HfTiO4 [I-4m2], (101) surface, ending in O over Ti, from the bulk band edges by HSE → CBM depth below vacuum 4.95 eV
tetragonal CsPb2Cl5 [I4/mcm], (102) surface, ending in Pb over 2 Cl by r²SCAN+rVV10 → scalar surface stress ½ Tr f (positive if tensile) 0.0 N/m
Al₃Pt₂U [#191] by PBEsol+SOC (remark: not the ground state) → DOS near E_F (about ±0.2 eV) 1.167 states/eV per atom, highest spin magnetic moment among all atomic sites 1.227 μ_B, largest single-atom μ_orb (magnitude) 1.688 μ_B
α-TiNBr [#59], element: N, hole: whole by r²SCAN, with a whole hole → N K-edge energy at the first inflection point (full core hole) 396.7 eV, N K-edge first-peak energy with a full core hole 397.4 eV, full-core-hole (FCH) N 1s photoabsorption cross section at the lowest-energy peak 1.733 Mb, N K-edge XAS energy at maximum intensity, E_max (FCH) 397.4 eV
ScTaGa [P4/nmm] by r²SCAN → DOS near E_F (about ±0.4 eV) 0.582 states/eV per atom
RbCrSnTe3 [P21/m] by r²SCAN+SOC → magnetocrystalline anisotropy constant 0.20 MJ/m³, MCA energy 0.25 meV per magnetic atom, total spin magnetisation (μ₀M_spin) 0.17 T
tetragonal KN3 [I4/mcm] by GGA-PBEsol (remark: without LO-TO splitting) → ω_max(Γ) 2099 cm⁻¹; vs experiment: highest zone-centre phonon 2002 cm⁻¹ (infrared)
Pd₂ScLi [#123] by r²SCAN → R at λ = 450 nm 52 %, R at λ = 550 nm 53 %, R at λ = 633 nm 55 %, R at λ = 650 nm 56 %